Computed values

Compound  Symmetry  Case  Theory  Remark  Result  experimental value
NaLi2P  Fm-3m  -  PET-OMat-S (machine-learned potential)  -  V/N 15.2 Å³ per atom  -
Cs2TlAlH6  Fm-3m  -  r2SCAN meta-GGA  -  me* 0.55 m0  -
Li2Co3O5  P-1  -  r2SCAN+U  the magnetic order is undecided  magnetic moment per atom 0.10 μ_B/atom  -
rock-salt titanium nitride  -  -  DFT-LDA  -  V/N 9.1 Å³ per atom  volume = 9.51 Å³/atom (diffraction)
Hf2TlC MAX phase  -  -  isotropic Eliashberg theory in PBEsol  -  superconducting critical temperature Tc from the isotropic Eliashberg equations 0.0 K  -
BaBe4O5  C2/m  -  r2SCAN meta-GGA  -  density 4.51 g cm⁻³; E_hull (compound itself excluded from the hull) 128 meV/atom; cohesion energy 5.97 eV/atom  -
Ba3Os2Tc2O12  R-3m  -  r2SCAN meta-GGA  -  V/N 13.1 Å³ per atom  -
Zn4MnTe5  I-4  -  HSE06 hybrid DFT  -  computed band gap 2.54 eV  -
Ni3Si2P2  C2/m  -  DFT (PBE)  -  magnetic moment per atom 0.00 μ_B/atom  -
BaGe2 (barium digermanide)  P-3m1  -  DFT-LDA  -  frequency of the lowest Γ-point optical mode (negative values denote imaginary frequencies) 107.2 cm⁻¹  -
ScAlN2  P3m1  -  rev-vdW-DF2  -  formation energy from the elements -1.63 eV/atom  -
MgZn2O3  I-4m2  (100)-plane biaxial strain: -1%  DFT (PBEsol)  -  computed band gap 1.37 eV  MgZn2O3 (alloy, P63mc): band gap = 3.99 eV (film, optical transmission)
ScGeTe3  R-3  -  r2SCAN+D4  -  density 5.29 g cm⁻³; E_hull (compound itself excluded from the hull) -36 meV/atom  -
KTiO2  I-42d  -  r2SCAN+U  -  maximum altermagnetic spin splitting 0.00 eV; mean altermagnetic spin-splitting energy ⟨ΔE⟩ 0.001 eV; energy of the lowest non-altermagnetic order relative to the lowest altermagnetic order 6.6 meV per magnetic atom  -
Zr6Rh2Cu  I4/mcm  -  r2SCAN meta-GGA  -  density 7.75 g cm⁻³; cohesion energy 5.88 eV/atom; DOS at the Fermi level 1.05 per eV per atom  -
GeC4F3  P2  -  r2SCAN+rVV10  -  computed band gap 0.00 eV  -
Mn2Si2O7  Cm  -  r2SCAN+U  -  computed direct band gap 1.62 eV  -
NbIn  I41/amd  at the lattice parameters of NbAl  DFT (PBEsol)  -  ρ0λ within the basal plane 24.10 10⁻¹⁶ Ω m²; ρλ product along [001] 13.82 10⁻¹⁶ Ω m²  -
LaAgO3  Pnma  -  r2SCAN meta-GGA  -  density 6.87 g cm⁻³; E_hull (compound itself excluded from the hull) 58 meV/atom; cohesion energy 5.00 eV/atom  -
Ag3Cr2F12  P-3  -  r2SCAN+U  -  formation energy from the elements -2.07 eV/atom  -
BaSnF4  P4/nmm  -  rev-vdW-DF2, an upper bound  -  ferroelectric double-well depth 0.0 meV/atom; ferroelectric switching barrier 0.0 meV/atom  -
SrPbAlNbO6  P42/mmc  -  r2SCAN meta-GGA  -  magnetic moment per atom 0.00 μ_B/atom  -
LiTaMoO6  P-421m  -  r2SCAN meta-GGA  -  computed Kane energy at the minimum direct band gap 0.00 eV  -
L12 zirconium trialuminide  Pm-3m  -  PET-OMAD-S (machine-learned potential)  -  longitudinal sound velocity vl (polycrystalline) 6.391 km/s; speed of sound (shear waves, polycrystal) 3.705 km/s; Debye temperature from elastic constants 477.2 K  ZrAl3 (I4/mmm): Debye temperature = 577 K (single crystal, 295 K, from elastic constants, ultrasonic velocities)